{"compound": "BaScZn2Ge2", "space_group": "P-3m1", "method": "PBEsol", "polycrystalline Poisson's ratio ν (Hill average)": 0.240, "polycrystalline longitudinal sound velocity [km/s]": 4.329, "polycrystalline transverse sound velocity [km/s]": 2.532, "elastic-constant Debye temperature T_D [K]": 301.6}
{"compound": "C3 Sc4", "space_group": "I4̄3d, no. 220", "method": "r2SCAN", "polycrystalline Poisson's ratio ν (Hill average)": 0.253, "polycrystalline longitudinal sound velocity [km/s]": 7.435, "polycrystalline transverse sound velocity [km/s]": 4.276, "elastic-constant Debye temperature T_D [K]": 596.0}
{"compound": "Rh", "method": "PET-OMAD-S (machine-learned potential)", "polycrystalline Poisson's ratio ν (Hill average)": 0.234, "polycrystalline longitudinal sound velocity [km/s]": 6.355, "polycrystalline transverse sound velocity [km/s]": 3.745, "elastic-constant Debye temperature T_D [K]": 519.2, "observed": "Poisson's ratio 0.26 (fcc), longitudinal speed of sound 6190 m/s, or 6.19 km/s, transverse speed of sound 3.47 km/s, Debye temperature 528.6 K (polycrystal, calorimetric, adiabatic calorimetry at 1.4-4.2 K)"}
{"compound": "rock-salt InN", "space_group": "Fm-3m", "system": "on the lattice of HfN", "method": "rev-vdW-DF2", "polycrystalline Poisson's ratio ν (Hill average)": 0.292, "polycrystalline longitudinal sound velocity [km/s]": 7.248, "polycrystalline transverse sound velocity [km/s]": 3.930, "elastic-constant Debye temperature T_D [K]": 579.8, "observed": "unstrained InN (wurtzite, P63mc): Debye temperature 660 K (calorimetric, calorimetry)"}
{"compound": "Co1 Pt1 W2", "space_group": "Pmmm, no. 47", "method": "PBEsol", "polycrystalline Poisson's ratio ν (Hill average)": 0.314, "polycrystalline longitudinal sound velocity [km/s]": 5.159, "polycrystalline transverse sound velocity [km/s]": 2.687, "elastic-constant Debye temperature T_D [K]": 371.3}
{"compound": "Nb6 Ni1 Rh1", "space_group": "Pm3̄, no. 200", "method": "PBEsol", "polycrystalline Poisson's ratio ν (Hill average)": 0.318, "polycrystalline longitudinal sound velocity [km/s]": 5.952, "polycrystalline transverse sound velocity [km/s]": 3.076, "elastic-constant Debye temperature T_D [K]": 404.4}